HSEsol gives zinc-blende InP in F-43m an elastic constant C33 of 106 GPa, an elastic constant C44 of 48.7 GPa and an elastic constant C66 of 48.7 GPa. Experimentally, it has a C44 of 45.6 GPa (298 K).
r²SCAN gives SrMgAuSi₂ in I4̄m2, no. 119 an elastic constant C33 of 155.6 GPa, an elastic constant C44 of 62.42 GPa, a Poisson's ratio (Hill average) of 0.215, a longitudinal speed of sound in a polycrystal of 4.955 km/s, a transverse speed of sound in a polycrystal of 2.987 km/s and an elastic Debye temperature of 359.6 K.
r2SCAN+rVV10 gives Tl3AsSe3 in R3m an elastic constant C33 of 35.1 GPa, an elastic constant C44 of 8.4 GPa and an elastic constant C66 of 7.9 GPa. When Tl3AsSe3 (R3m) is measured, the C33 is 37.2 GPa (acoustic velocity) and the C44 is 8.15 GPa (acoustic velocity).
LDA predicts that NiSe₂ in P6₃mc, no. 186 has an elastic constant C33 of 78.95 GPa, an elastic constant C44 of 4.20 GPa and a Poisson's ratio (Hill average) of 0.383.